Cu [R-3m] | DFT (r2SCAN) | volume 11 Å³ per atom [expt.: Cu (Fm-3m): volume 11.81 Å³/atom (diffraction)]
MgCaS2 [R-3m] | PBEsol+D3 | volume 20 Å³ per atom